Computed values

DFT-r2SCAN run on Hf₄AlPC₂ (space group P6̄m2) finished: volume per atom = 16 Å3/atom
DFT-HSE06 run on Pt (space group R3̄m) finished: volume per atom = 15 Å3/atom [lab value: Pt (Fm-3m): volume 15.09 Å³/atom (diffraction)]
DFT-r2SCAN run on Sc₃Co₄As₄ (space group Immm) finished: volume per atom = 15 Å3/atom
PET-OMat-S (machine-learned potential) run on Mg₂GdAu (space group I4/mmm) finished: volume per atom = 21 Å3/atom